| Formula | Space group | Case | Functional | Remark | Result | lab value |
|---|---|---|---|---|---|---|
| LaAuGa6 | P4/mmm | (001)-plane biaxial strain: +1.5% | DFT (PBEsol) | - | density of states N(E) averaged over approximately E_F ± 0.2 eV 0.273 states/eV per atom; energy relative to the unstrained structure 3.509 meV/atom; average in-plane stress (σ_xx + σ_yy)/2 (tensile > 0) 1.909 GPa | - |
| MgSc3Ni2 | P4/mmm | - | DFT-LDA | - | density of states N(E) averaged over approximately E_F ± 0.2 eV 0.785 states/eV per atom | - |
| NbW5Mo | Fmm2 | - | r²SCAN+SOC | - | density of states N(E) averaged over approximately E_F ± 0.2 eV 0.393 states/eV per atom | - |
| MnCu4In | F-43m | +2% [110] uniaxial strain | SCAN+rVV10 | - | density of states N(E) averaged over approximately E_F ± 0.2 eV 0.312 states/eV per atom; electron spin polarization in an energy window around E_F 27.04 %; maximum local spin moment 4.166 μB | unstrained MnCu4In (P63mc): ordered moment = 4.5 μB (for Mn, at 22 K, by neutron diffraction) |
| Zr3In2Al(110) slab | P4/mmm | thickness t = 4.4 Å | DFT (PBEsol) | - | density of states N(E) averaged over approximately E_F ± 0.2 eV 1.991 states/eV per atom | - |
| LaZnAsN | R3m | - | AM05 | - | density of states N(E) averaged over approximately E_F ± 0.2 eV 0.838 states/eV per atom; mean Fermi velocity ⟨v_F⟩ 2.605 10⁵ m/s | - |
| IrAgCu2 | P4/mmm | at a pressure of 10 GPa | r2SCAN meta-GGA | - | density of states N(E) averaged over approximately E_F ± 0.2 eV 0.832 states/eV per atom; mean Fermi velocity ⟨v_F⟩ 3.742 10⁵ m/s | - |
| ZnPbSi4N2 | P-6m2 | - | rev-vdW-DF2 | - | density of states N(E) averaged over approximately E_F ± 0.2 eV 0.413 states/eV per atom | - |
| Nb2Ta | C2/m | - | rev-vdW-DF2 | - | density of states N(E) averaged over approximately E_F ± 0.2 eV 1.444 states/eV per atom; mean Fermi velocity ⟨v_F⟩ 4.638 10⁵ m/s | - |
| Ba2AuCuAs2 | P-6m2 | - | DFT-LDA | - | density of states N(E) averaged over approximately E_F ± 0.2 eV 0.114 states/eV per atom | - |
| CoNiAl2 | Cm | - | rev-vdW-DF2 | - | density of states N(E) averaged over approximately E_F ± 0.2 eV 0.544 states/eV per atom; mean Fermi velocity ⟨v_F⟩ 3.317 10⁵ m/s | - |
| LaNiO2 | P4/mmm | -2.4% biaxial strain in the (001) plane, other dimensions held | HSE06 hybrid DFT | - | density of states N(E) averaged over approximately E_F ± 0.2 eV 0.079 states/eV per atom; electron spin polarization in an energy window around E_F 66.54 %; maximum local spin moment 0.965 μB | - |
| Zr2ZnGa | P4/mmm | - | optB86b-vdW | - | density of states N(E) averaged over approximately E_F ± 0.2 eV 0.792 states/eV per atom; mean Fermi velocity ⟨v_F⟩ 3.386 10⁵ m/s | - |
| Pd2AlPb3 | Fmm2 | cell parameters taken from Pd2InPb3 | optB88-vdW | - | density of states N(E) averaged over approximately E_F ± 0.2 eV 0.413 states/eV per atom | - |
| NbCdI4 | C2/m | - | HISS+SOC | - | density of states N(E) averaged over approximately E_F ± 0.2 eV 0.258 states/eV per atom | - |
| Lu2Cr2C3 | C2/m | - | r2SCAN meta-GGA | doubtful: the average over energy may be far from the value at the Fermi level itself, and can even change the other way | density of states N(E) averaged over approximately E_F ± 0.2 eV 0.556 states/eV per atom | - |
| MoPtAgAl | F-43m | - | PBEsol+SOC | - | density of states N(E) averaged over approximately E_F ± 0.2 eV 1.053 states/eV per atom; maximum local spin moment 0.772 μB; largest absolute orbital contribution to an atom's magnetic moment 0.047 μB | - |
| TaMn | Pm-3m | - | r2SCAN meta-GGA | - | density of states N(E) averaged over approximately E_F ± 0.2 eV 0.220 states/eV per atom; mean Fermi velocity ⟨v_F⟩ 7.165 10⁵ m/s; Voigt–Reuss–Hill shear modulus 128.3 GPa; Young's modulus E in the Hill approximation 329.3 GPa; elastic stiffness c11 503.3 GPa; elastic stiffness c12 128.4 GPa | - |
| TaFe4Zn | F-43m | - | HSE06 hybrid DFT | - | density of states N(E) averaged over approximately E_F ± 0.2 eV 0.580 states/eV per atom; electron spin polarization in an energy window around E_F -26.31 %; maximum local spin moment 3.004 μB | - |
| LaLu2Co2B2O3 | I4/mmm | - | DFT (PBEsol) | - | density of states N(E) averaged over approximately E_F ± 0.2 eV 0.290 states/eV per atom | - |
| Pt2Ni3Al5 | P2/m | -2.4% [001] uniaxial strain | DFT (PBEsol) | - | density of states N(E) averaged over approximately E_F ± 0.2 eV 0.352 states/eV per atom; energy relative to the unstrained structure 2.278 meV/atom; uniaxial stress (+ tensile, − compressive) -2.201 GPa | - |
| HfTaCd | P4/nmm | - | DFT-LDA | - | density of states N(E) averaged over approximately E_F ± 0.2 eV 0.666 states/eV per atom | - |
| ordered Si0.5Ge0.375Sn0.125 | Cm | (001)-plane biaxial strain: -3% | GFN1-xTB (tight binding) | - | density of states N(E) averaged over approximately E_F ± 0.2 eV 0.120 states/eV per atom; energy relative to the unstrained structure 15.19 meV/atom; average in-plane stress (σ_xx + σ_yy)/2 (tensile > 0) -3.247 GPa | - |
| SmAgTe2 | R-3m | - | PBEsol+SOC | - | density of states N(E) averaged over approximately E_F ± 0.2 eV 2.601 states/eV per atom; maximum local spin moment 5.308 μB; largest absolute orbital contribution to an atom's magnetic moment 1.982 μB | - |